Computed values

crystal	symmetry	case	theory	remark	result	measured
LaY$_{5}$Au$_{4}$	P4/mmm, no. 123	-	DFT (r2SCAN)	-	shear modulus 29.9 GPa; elastic modulus (E) 77.4 GPa; Poisson's ratio 0.29; density 8.87 g/cm3; bulk modulus 62.1 GPa; elastic anisotropy (universal index) 0.06	-
Ti$_{3}$Sn	Pm-3m, no. 221	-	DFT (PBEsol)	-	near-Fermi-level density of states (DOS, window half-width ≈ 0.4 eV) 1.467 states/eV per atom	-
AlZr5C6	C2/m	-	hybrid DFT (HSE06)	doubtful: it includes the strain energy of another functional's geometry	ΔE$_{f}$ -0.6 eV per atom	-
RuSbO₄	P2₁/c	-	DFT (r2SCAN)	-	46 component of the elastic stiffness tensor in Voigt notation -54.6 GPa	-
C$_{12}$H$_{10}$Cl$_{2}$HgN$_{2}$O$_{4}$	P-1, no. 2	-	r2SCAN+rVV10	-	bulk modulus B 18 GPa	-
Na$_{3}$Ba$_{3}$Sb$_{2}$Bi	P-62m, no. 189	-	SCAN+rVV10	-	m$_{e}$* 0.20 mₑ	-
TaNiIrZn	F-43m, no. 216	-	DFT (r2SCAN)	-	calculated energy band gap 0.0 eV	-
NpIn3	Pm-3m	-	DFT (r2SCAN)	-	largest atomic magnetic moment 3.84 μ_B; saturation magnetic polarisation J$_{s}$ 0.00 T; Fermi-level spin polarization magnitude 0.00 %	ordered moment = 1.5 μB (for Np, 4 K, Mössbauer spectroscopy)
KBiZr$_{2}$O$_{6}$	P4mm, no. 99	in the unit cell of KBiTi$_{2}$O$_{6}$	DFT (PBEsol)	-	softest optical mode frequency at q = 0 (negative if unstable) -98.69 cm^-1	-
Sn2Ge5Se5Te2	Imm2	-	DFT (PBEsol)	-	ΔE$_{f}$ -0.2 eV per atom	-
ScVO$_{3}$	R-3, no. 148	-	r2SCAN+U	-	electric field gradient V$_{zz}$ at Sc 2.04 ×10²¹ V/m²; asymmetry parameter of the electric field gradient at Sc 0.00; modulus of the scandium nuclear quadrupole coupling e²Qq/h 10.8 MHz; highest Sc NQR frequency 2.32 MHz; electric field gradient V$_{zz}$ at V 8.26 ×10²¹ V/m²; asymmetry parameter of the electric field gradient at V 0.00	-
MgTa$_{2}$O$_{6}$	C2/m, no. 12	-	DFT (PBEsol)	-	V/N 12 Å3/atom	MgTa2O6 (P42/mnm): volume = 11.38 Å³/atom (diffraction)
Na$_{3}$BS$_{3}$	C2/c, no. 15	-	DFT (r2SCAN)	-	ΔE$_{f}$ -1.1 eV per atom	-
tetragonal SrTiO$_{3}$	-	interstitial Al ($\mathrm{Al_{i}}$) diffusion, q = +3	RPA+ on HSE06's orbitals	this method missed its lab check	energy barrier for migration in three dimensions 0.38 eV	-
CuSn$_{2}$ (111) surface	Fm-3m, no. 225	18.5 Å thick film	HSEsol	-	work function Φ 4.3 eV	-
monoclinic BiCrO$_{3}$	-	-	r2SCAN+U	-	closest Cr–O contact distance 1.97 Å; closest Bi–O contact distance 2.24 Å	-
Ba$_{3}$In$_{2}$O$_{5}$Cl$_{2}$	I4/mmm, no. 139	-	DFT (r2SCAN)	-	number of electrons in occupied 5p states per Ba atom 5.9; centroid of the occupied Ba 5p PDOS (E$_{VBM}$ = 0) -11.18 eV; number of electrons in occupied 5s states per In atom 0.6; centroid of the occupied In 5s PDOS (E$_{VBM}$ = 0) -5.12 eV; number of electrons in occupied 5p states per In atom 0.8; centroid of the occupied In 5p PDOS (E$_{VBM}$ = 0) -3.03 eV	-
pyrochlore Sm$_{2}$Zr$_{2}$O$_{7}$	-	-	DFT (r2SCAN)	-	electric field gradient V$_{zz}$ at Zr 14.8 ×10²¹ V/m²; asymmetry parameter of the electric field gradient at Zr 0.00; modulus of the zirconium nuclear quadrupole coupling e²Qq/h 63.0 MHz; highest Zr NQR frequency 18.9 MHz	-
AlTe	C2/m, no. 12	-	r2SCAN+rVV10	without LO-TO splitting	highest phonon wavenumber at q = 0 (without LO–TO splitting) 441 cm^-1	-
silicon aluminum calcium oxide glass (Al/(Si+Al+Ca) = 0.31, Ca/(Si+Al+Ca) = 0.1)	-	-	r2SCAN+rVV10	a learned potential made the glass	electronic dielectric constant 2.33; ε(0) 5.77	-
YCoSn	Pnma	-	r2SCAN+rVV10	-	ΔE$_{f}$ -0.5 eV per atom	-
Ba$_{2}$Zr$_{7}$O$_{16}$	R-3, no. 148	O interstitial, in the growth limit that most favours this defect	r2SCAN with HSE06 band edges	further charges may be stable	energy of defect formation with the Fermi level at the gap centre 1.43 eV	-
cubic gallium nitride (111)A with an orthorhombic barium carbonate (001) overlayer	-	-	r2SCAN+rVV10	-	work of separation 1.62 J/m^2; minimum interfacial distance 1.96 Å; interface dipole -1.76 eV	-
WPt$_{3}$	Pmmn, no. 59	-	DFT (r2SCAN)	-	number of electrons in occupied 5d states per W atom 4.8; DOS-weighted average of E − E$_{F}$ over occupied W 5d states -3.73 eV; number of electrons in occupied 5d states per Pt atom 8.9; DOS-weighted average of E − E$_{F}$ over occupied Pt 5d states -4.17 eV	-